DFT results

PdC6N4H8Cl2 (space group P-1) by r2SCAN+rVV10 → density 2.28 g/cm³
amorphous Ta67La33 oxide by r2SCAN+rVV10 (remark: a learned potential made the glass) → density 7.243 g/cm³, Young's modulus 79.861 GPa, mean coordination of the cations 6.229, mean bond length 2.178 Å, formation energy -3.295 eV/atom
BaPdGe (space group P2_13) by r²SCAN → density 6.66 g/cm³, energy above competing phases -102 meV/atom, cohesive energy 4.16 eV/atom, states at Fermi level 0.22 per eV per atom
VFeCo4Ga2 (space group P4/mmm) by r²SCAN → density 8.56 g/cm³, energy above competing phases 5 meV/atom, cohesive energy 4.52 eV/atom, states at Fermi level 0.38 per eV per atom
Ag6Sn (space group R-3m) by r²SCAN (remark: elastically unstable) → density 9.97 g/cm³
NaY6Zr2N9 (space group R3m) by r²SCAN → density 5.62 g/cm³, cohesive energy 6.26 eV/atom
Mn9Co4Ga11 (space group C2/m) by r²SCAN → density 7.50 g/cm³, energy above competing phases 98 meV/atom, cohesive energy 3.44 eV/atom, states at Fermi level 0.49 per eV per atom
Sc5PS4 (space group I4/m) by r²SCAN → density 3.56 g/cm³, energy above competing phases 2 meV/atom, cohesive energy 5.58 eV/atom, states at Fermi level 0.51 per eV per atom
CuMoS2 (space group F-43m) by r2SCAN+rVV10 → density 6.09 g/cm³, energy above competing phases 247 meV/atom, cohesive energy 4.57 eV/atom
PdCrTiO6 (space group P4_2nm) by r2SCAN+U → density 5.48 g/cm³, energy above competing phases 36 meV/atom
Ni2VAl (space group Fm-3m) by PBEsol → density 6.894 g/cm³, mean distance to the nearest neighbour 2.481 Å, lattice constant a 5.730 Å, mean distance from the Ni site to its 8 nearest neighbours 2.481 Å [observed: a = 5.8 Å]
amorphous Co81Hf10Ta9 by r²SCAN (remark: a learned potential made the glass; some cells are partly ordered) → density 10.9 g/cm³